Calculated properties

Measurements on LaCoO3 (R-3c) find a density of 7280 kg/m³, or 7.28 g/cm³ (298 K, theoretical density from lattice constants). Calculations on LaCoO3 (lanthanum cobalt oxide) (P-1) with HSE06 yield a density ρ of 7.21 g cm⁻³.
With PBEsol, we obtain for TiWMoNi (F-43m) an incompressibility of 232 GPa.
Calculations on NaZrSe2 (R-3m) with r²SCAN+rVV10 yield a calculated electronic band gap of 0.00 eV.
Calculations on Ba3Ir2H12 (P-3m1) with r²SCAN+rVV10 yield an average volume per atom of 13.3 A^3/atom.
With r²SCAN, we obtain for La2InSn2 (Pbam) a density ρ of 6.77 g cm⁻³, a formation energy with respect to competing phases of 59 meV atom⁻¹, an energy of cohesion of 4.12 eV atom⁻¹ and a density of states at the Fermi level of 0.45 per eV per atom.
Calculations on neutral antisite As on the Al sublattice (next to 1 N) in InAl3N3As (P3m1) (+3% biaxial strain in the (0001) plane of the ordered structure, 32-atom supercell) with PBEsol yield a DOS near EF (about ±0.4 eV) of 0.079 states/eV per atom.
Calculations on Zn2ThSe4 (Cccm) with HSE06 yield a calculated direct band gap of 2.23 eV.
Calculations on TiAl (titanium aluminide) (P-6m2) (1:1 superlattice) with PBE yield a net spin moment of 0.00 μ_B/atom.
With r²SCAN+rVV10, we obtain for HfTiNCl2 (P3m1) an average volume per atom of 16.2 A^3/atom.
Calculations on BaGeSiH (P4/nmm) with r²SCAN yield a ΔHf of -0.37 eV atom⁻¹.
Calculations on Zn3PI3 (P31) with r²SCAN+rVV10 yield a ΔHf of -0.53 eV atom⁻¹.
With r²SCAN+rVV10, we obtain for SrHgSn (P63/mmc) an average volume per atom of 30.0 A^3/atom.
When CdS (greenockite, P63mc) is measured, the bulk modulus is 62.7 GPa (single crystal, 298 K, adiabatic). With PBEsol, we obtain for cubic cadmium(II) sulfide (F-43m) an incompressibility of 62 GPa.
With r²SCAN, we obtain for LiMgSb (P63mc) a density ρ of 3.47 g cm⁻³, a formation energy with respect to competing phases of 77 meV atom⁻¹ and an energy of cohesion of 2.57 eV atom⁻¹.
Experiment gives unstrained Ge (Fd-3m) a longitudinal speed of sound of 5400 m/s and a transverse speed of sound of 3.1 km/s (293 K). Experiment gives unstrained Ge (diamond, Fd-3m) a Debye temperature of 374 K (300 K). With PBEsol, we obtain for diamond-cubic germanium (Fd-3m) (-1.5% (001) biaxial strain) a polycrystalline P-wave velocity of 5.095 km s⁻¹, a speed of sound (shear waves, polycrystal) of 3.022 km s⁻¹ and a Debye characteristic temperature from elastic data of 353.6 K.
With r²SCAN+rVV10, we obtain for Li11Si6As5Te22 (P1) an average volume per atom of 26.8 A^3/atom.
With PBE, we obtain for GdLu3S6 (P21/m) a net spin moment of 0.00 μ_B/atom.
Calculations on NaCo2P2 (I4/mmm) with r²SCAN yield an electrical resistivity of a square nanowire 8 nm wide at 300 K (r2SCAN) of 28.9 micro-ohm cm.
Calculations on CoMnSe2 (Cm) with r²SCAN+rVV10 yield a max. atomic moment of 4.15 μ_B, a μ_0M_s of 0.00 T and an energy advantage of parallel spin alignment over the best alternative arrangement of -139 meV per magnetic atom.
When unstrained GaP (F-43m) is measured, the smallest direct gap is 2.89 eV. With GW (G0W0@LDA), we obtain for zinc-blende GaP (F-43m) (-0.8% biaxial strain in the (001) plane) a calculated Eg (direct) of 2.713 eV.
With PBEsol, we obtain for wurtzite zinc telluride (P63mc) an elastic stiffness coefficient c33 of 98.70 GPa and an elastic stiffness coefficient c44 of 19.54 GPa.
Calculations on PbPtO2 (Imma) with r²SCAN yield a static dielectric constant ε0 of 18.3.
Calculations on ZrTa2Si6 (C222) with r²SCAN yield a density ρ of 7.62 g cm⁻³, a formation energy with respect to competing phases of 50 meV atom⁻¹, an energy of cohesion of 5.99 eV atom⁻¹ and a density of states at the Fermi level of 0.20 per eV per atom.
Measurements on Al0.25In0.75P (alloy, P63mc) find a band gap of 2.05 eV (nanostructure, 300 K, cathodoluminescence). With LDA, we obtain for ordered Al0.25In0.75P (P-43m) a calculated electronic band gap of 1.10 eV.